formula & space group & case & lab value & functional & remark & result \\
\hline
CaCu5-type LaCu5 & P6/mmm & - & - & DFT-r2SCAN & - & C$_{abs}$/V of a small sphere in water (400–700 nm) 24 μm²/μm³; C$_{abs}$/V of a small sphere in water (700–1350 nm) 4.0 μm²/μm³ \\
ordered TiGa$_{0.5}$Al$_{0.5}$ & Fm-3m, no. 225 & - & - & DFT-PBEsol & - & lowest zone-center optical phonon frequency (negative if imaginary) 187.9 1/cm \\
calcium gallium arsenide (Ca$_{3}$GaAs$_{3}$) & P6$_{3}$/m, no. 176 & - & - & r²SCAN+rVV10 & - & B$_{0}$ 43 GPa \\
SnPb$_{5}$SeS$_{5}$ & Pm, no. 6 & - & - & DFT-PBEsol & - & formation energy referenced to the P2/m phases of Pb$_{5}$SnS$_{6}$ and Pb$_{5}$SnSe$_{6}$ 2.228 meV per atom \\
SrPt$_{2}$Al$_{9}$ intermetallic & P6/mmm, no. 191 & - & - & PET-OMat-S (machine-learned potential) & - & formation energy from the elements -0.49 eV atom⁻¹ \\
SnNS & P2$_{1}$/c, no. 14 & - & - & r²SCAN+SOC & - & electrical conductivity per relaxation time σ/τ of the undoped material in its most conductive direction at 900 K 0.0014 ×10¹⁸ per Ω m s; undoped electrical conductivity over relaxation time along the second principal axis at 900 K 0.0013 ×10¹⁸ per Ω m s \\
CaMgSe2 & R3m & - & - & r²SCANh & - & calculated band gap 3.17 eV \\
silver mercury chloride (Ag$_{2}$HgCl$_{4}$) & I-42m, no. 121 & - & - & r²SCAN+rVV10 & - & electron effective mass in the ab plane 0.35 m_0; electron effective mass along the c axis 0.41 m_0 \\
Gd$_{4}$GeO$_{8}$ & Pnma, no. 62 & - & Gd4GeO8 (phase not stated): density = 7.77 g/cm³ & DFT-r2SCAN & - & modulus of rigidity 50.0 GPa; modulus of elasticity in tension 132 GPa; Poisson coefficient 0.32; D$_{calc}$ 7.51 g/cm^3; modulus of hydrostatic compression 112 GPa; Ranganathan–Ostoja-Starzewski anisotropy index 0.93 \\
NdZn2 & Imma & - & volume = 21.44 Å³/atom (diffraction) & DFT-r2SCAN & - & volume per atom 21.1 A^3/atom \\
Cu$_{5}$Mn$_{2}$O$_{18}$P$_{4}$ & C2, no. 5 & - & - & r²SCAN+U & - & E_above_hull 2 meV per atom; D$_{calc}$ 4.27 g/cm^3 \\
AlAs(111)A on top of GaP(111)B, fit 3 & - & - & - & r²SCAN+rVV10 & not checked against measurements & valence-band edge of AlAs above that of GaP 0.05 eV; conduction-band edge of AlAs above that of GaP -0.05 eV \\
magnesium indium titanium sulfide (MgInTiS$_{4}$) & Imma, no. 74 & - & - & DFT-r2SCAN & - & electron effective mass 0.92 m_0 \\
Y$_{4}$GeTe$_{4}$ & C2/m, no. 12 & $\mathrm{B_{Ge}}$, in the growth limit that most favours this defect & - & r²SCAN+rVV10 with HSE06 band edges & further charges may be stable & defect formation energy of the -1 charge state for E$_{F}$ at the valence band edge 2.53 eV \\
ReW$_2$S$_2$Se$_4$ & P3m1, no. 156 & with the lattice vectors of ReTi$_2$S$_2$Se$_4$ & - & r²SCAN+rVV10 & - & calculated band gap 0.00 eV \\
lithium mercury palladium fluoride (Li$_{2}$HgPdF$_{8}$) & Cmmm, no. 65 & - & - & DFT-r2SCAN & - & hole effective mass along the a axis 1.3 m_0; c-axis hole effective mass 2.0 m_0; m$_{h}$* along b 10 m_0 \\
SrPd$_{2}$In intermetallic & P6$_{3}$/mmc, no. 194 & - & - & DFT-PBEsol & - & lowest zone-center optical phonon frequency (negative if imaginary) 38.58 1/cm \\
Sr13Al6Si8O & C2/m & (010) surface, ending in Sr13Al6Si8O over Sr13Al6Si8O & - & DFT-r2SCAN & - & change in distance of the outermost Si atoms from the slab midplane on relaxation -0.28 Å; change in distance of the outermost Al atoms from the slab midplane on relaxation 0.20 Å; change in distance of the outermost O atoms from the slab midplane on relaxation 0.02 Å \\
NaSbSe$_{2}$ & R-3m, no. 166 & biaxially strained by +1.5% in the (11-20) plane, cell otherwise fixed & - & Hartree-Fock & - & lowest zone-center optical phonon frequency (negative if imaginary) -155.9 1/cm \\
barium strontium germanide (BaSrGe) & P4/nmm, no. 129 & - & - & DFT-r2SCAN & - & B$_{0}$ 26 GPa \\
La3Cu3Sb4 & I-43d & - & - & r²SCAN's bands fitted to HSE06's (with spin-orbit coupling) & - & E$_{g}$ used (HSE06+SOC) 0.40 eV \\
SrHg$_{2}$Sn$_{2}$ intermetallic & C2/m, no. 12 & - & - & DFT-r2SCAN & - & formation energy from the elements -0.40 eV atom⁻¹ \\
hafnium osmium silicide (HfOsSi) & P-62m, no. 189 & - & - & DFT-r2SCAN & - & ε′(633 nm) 8.5; imaginary part of the dielectric function at 633 nm 11 \\
GaZr$_{4}$C$_{2}$P & P-6m2, no. 187 & - & - & DFT (LDA) & - & formation energy from the elements -1.00 eV atom⁻¹ \\
silver cadmium indium selenide (AgCd$_{2}$InSe$_{4}$) & I-42m, no. 121 & - & - & r²SCAN+rVV10, without spin-orbit coupling, averaged at 300 K, over all directions & - & average hole effective mass 0.68 m_0 \\
copper hafnium selenide (Cu$_{2}$HfSe$_{3}$) & C2/m, no. 12 & - & - & DFT-r2SCAN & - & C46 1.3 GPa \\
magnesium beryllium telluride (MgBeTe$_{2}$) & I-42d, no. 122 & (110) slab, top layer Te, then MgBe & - & r²SCAN+rVV10 & - & mean tensile surface stress (τ$_{11}$ + τ$_{22}$)/2 0.3 N/m \\
Zr$_{5}$Co$_{4}$Ru intermetallic & P4/mmm, no. 123 & - & - & r²SCAN+SOC & - & orbital moment per Ru atom (M ∥ c) -0.002 μB; m$_{L}$(Ru) with spins along the a direction 0.002 μB \\
yttrium tin selenide (Y$_{3}$SnSe$_{2}$) & C2/c, no. 15 & - & - & DFT-r2SCAN & - & magnetization M 0.00 Bohr magnetons per atom \\
CaMgAgGa$_{2}$ intermetallic & I-4m2, no. 119 & - & - & DFT-r2SCAN & - & Ag 4d orbital occupancy per atom 9.8; centre of gravity of the occupied Ag 4d states with respect to the Fermi energy -5.08 eV; Ga 4s orbital occupancy per atom 1.4; centre of gravity of the occupied Ga 4s states with respect to the Fermi energy -6.42 eV; Ga 4p orbital occupancy per atom 3.0; centre of gravity of the occupied Ga 4p states with respect to the Fermi energy -2.15 eV \\
Fe$_{5}$WP$_{6}$O$_{24}$ & P1, no. 1 & - & - & r²SCAN+U & - & B$_{0}$ 141 GPa \\
lithium scandium bromide (LiScBr$_{4}$) & P2/m, no. 10 & - & - & optB88-vdW & doubtful & electron effective mass 1.28 m_0 \\